{"formula": "monoclinic CsHTe", "sg": "#11", "case": "at 0.5 GPa", "xc": "DFT (PBEsol)", "calculated smallest direct gap [eV]": 1.897}
{"formula": "triclinic Li2FeV(PO4)2(OH)2", "sg": "#2", "xc": "r2SCAN+U", "field gradient Vzz (Li) [×10²¹ V/m²]": 0.119, "field gradient's asymmetry (Li)": 0.92, "quadrupole coupling size (Li) [MHz]": 0.115, "highest NQR line (Li) [MHz]": 0.065, "field gradient Vzz (Fe) [×10²¹ V/m²]": 2.45, "field gradient's asymmetry (Fe)": 0.62}
{"formula": "Rb2CdF2I2", "sg": "I4/mmm", "xc": "B3LYP+SOC", "remark": "doubtful: it relaxed to a cell whose proportions differ from the given one's by over 8%", "calculated band gap [eV]": 3.7}
{"formula": "hexagonal Ba3Sr3As4P2", "sg": "#189", "xc": "r2SCAN and r2SCAN+rVV10", "largest Pockels coefficient [pm/V]": 2.18, "largest n3r [pm/V]": 33.8, "largest n3r over the permittivity along the field [pm/V]": 3.36}
{"formula": "rhombohedral SrIn2SnO6 (strontium indium tin oxide)", "sg": "#148", "xc": "r2SCAN shifted to the HSE06 gap", "refractive index at 589 nm (across c)": 1.89, "refractive index at 589 nm (along c)": 1.80}
{"formula": "monoclinic Hf2WAl2Ga intermetallic", "sg": "#12", "case": "+2.25% shear strain between [001] and [010]", "xc": "MS-B86bl", "density of states within about 0.2 eV of the Fermi level [states/eV per atom]": 0.607}
{"formula": "ZnSO4", "sg": "Pnma", "case": "(110) surface, ending in O over O, from the bulk band edges", "xc": "r2SCAN meta-GGA", "surface electron affinity [eV]": 3.6}
{"formula": "trigonal Rh2Cd3 intermetallic", "sg": "#164", "xc": "DFT (PBEsol)", "calculated band gap [eV]": 0.0}
{"formula": "orthorhombic Zr4N (zirconium nitride)", "sg": "#64", "xc": "r2SCAN meta-GGA", "states at the Fermi level [per eV per atom]": 0.55}
{"formula": "Lu2SiO5(20-1) (C2/c) on a SnSe(100) (Pnma) substrate", "xc": "r2SCAN+rVV10 with HSE06 band edges", "valence offset (film less substrate) [eV]": -2.94, "conduction offset (film less substrate) [eV]": 2.59}
{"formula": "rhombohedral Pd5In intermetallic", "sg": "#155", "xc": "DFT (PBEsol)", "lowest optical phonon at the zone centre (negative if imaginary) [cm⁻¹]": 81.42}
{"formula": "monoclinic KNa2CrH6 (potassium sodium chromium hydride)", "sg": "#14", "xc": "r2SCAN meta-GGA", "mean spins with what they induce (Cr) [μB]": 3}
{"formula": "monoclinic C11H10Br2N4", "sg": "#15", "xc": "r2SCAN+rVV10", "electron effective mass [electron masses]": 7.10}
{"formula": "Sr2Ca3Pt4", "sg": "P21/c", "xc": "r2SCAN meta-GGA", "formation energy [eV per atom]": -0.9}
{"formula": "Fm-3m Au(111) on P63/mmc V2AlC(0001)", "xc": "r2SCAN+rVV10", "work of separation [J/m²]": 4.44, "shortest distance across [Å]": 2.75, "contact potential [eV]": 0.386}
{"formula": "rhombohedral TiNBr (titanium nitride bromide)", "sg": "#166", "experimental value": "TiNBr (Pmmn): volume = 18.26 Å³/atom (diffraction)", "xc": "r2SCAN+D3(BJ)", "volume [Å³ per atom]": 16}
{"formula": "CsLaPd4Si4", "sg": "P4/mmm", "case": "(001) surface, another cut", "xc": "r2SCAN meta-GGA", "surface energy [J/m²]": 0.5}
{"formula": "monoclinic ScWN3 (scandium tungsten nitride)", "sg": "#11", "xc": "r2SCAN meta-GGA", "shear modulus [GPa]": 55.8, "Young's modulus [GPa]": 141, "Poisson ratio": 0.27, "density [g/cm³]": 6.65, "hydrostatic bulk modulus [GPa]": 86.9, "universal anisotropy index": 2.6}
{"formula": "monoclinic RbMn(SO4)2", "sg": "#12", "xc": "r2SCAN+U", "volume [Å³ per atom]": 15}
{"formula": "trigonal YNbF6 (yttrium niobium fluoride)", "sg": "#143", "xc": "r2SCAN meta-GGA", "volume [Å³ per atom]": 17}
{"formula": "orthorhombic Ba2Zn3In intermetallic", "sg": "#69", "xc": "r2SCAN meta-GGA", "nearest neighbours (Zn–Zn) [Å]": 2.67, "nearest neighbours (Zn–In) [Å]": 2.73, "nearest neighbours (Ba–Zn) [Å]": 3.48}
{"formula": "Ba2SrU3N8", "sg": "R3m", "xc": "r2SCAN meta-GGA", "formation energy [eV per atom]": -1.4}
{"formula": "trigonal Sc3Pd4In2 intermetallic", "sg": "#164", "xc": "r2SCAN meta-GGA", "interband ε2 (3 eV)": 12, "interband ε2 (5 eV)": 9.1}
{"formula": "monoclinic PdAg2Ga8 intermetallic", "sg": "#12", "xc": "r2SCAN meta-GGA", "electrons per atom (filled shells, Pd 4d)": 9.2, "band centre from the Fermi level (filled shells, Pd 4d) [eV]": -4.32, "electrons per atom (filled shells, Ag 4d)": 9.7, "band centre from the Fermi level (filled shells, Ag 4d) [eV]": -5.58, "electrons per atom (filled shells, Ga 4s)": 1.2, "band centre from the Fermi level (filled shells, Ga 4s) [eV]": -6.27}
{"formula": "tetragonal Cu2BeSiTe4", "sg": "#121", "xc": "r2SCAN+rVV10", "formation energy [eV per atom]": -0.2}
{"formula": "orthorhombic HfTi2C (hafnium titanium carbide)", "sg": "#65", "xc": "r2SCAN meta-GGA", "formation energy [eV per atom]": -0.5}
{"formula": "BaTlO6I", "sg": "P312", "case": "neutral O interstitial, 27-atom cell, from the pure elements", "xc": "r2SCAN meta-GGA", "formation energy [eV]": 1.5}
{"formula": "Mn3GeO6", "sg": "R3", "xc": "r2SCAN meta-GGA", "shear modulus [GPa]": 69, "Young's modulus [GPa]": 185}
{"formula": "orthorhombic YCo2RhB2 (yttrium cobalt rhodium boride)", "sg": "#65", "xc": "r2SCAN meta-GGA", "magnetic moment [μB per atom]": 0.0}
{"formula": "Li5Ce5Si4N12", "sg": "P-4b2", "xc": "r2SCAN meta-GGA", "nearest neighbours (Si–N) [Å]": 1.72, "nearest neighbours (Li–N) [Å]": 2.03, "nearest neighbours (Ce–N) [Å]": 2.47}
{"formula": "CdI2-type silicon disulfide", "case": "negative charge carriers (e⁻)", "xc": "r2SCAN + spin-orbit coupling", "Seebeck coefficient at 600 K (doping 1e+18 per cm³) [μV/K]": -665, "Seebeck coefficient at 600 K (doping 1e+19 per cm³) [μV/K]": -466, "Seebeck coefficient at 600 K (doping 1e+20 per cm³) [μV/K]": -270, "Seebeck coefficient at 600 K (doping 1e+21 per cm³) [μV/K]": -91}
{"formula": "rhombohedral ZrSe2 (zirconium diselenide)", "sg": "#166", "case": "at 4 GPa", "experimental value": "ZrSe2 (P-3m1) at ambient pressure: smallest direct gap = 1.61 eV", "xc": "r2SCAN0", "calculated smallest direct gap [eV]": 2.466}